rocksalt RbBr
functional: hybrid DFT (HSE06)
cell volume per atom: 42.4 Å³/atom
expt.: volume 40.65 Å³/atom (diffraction)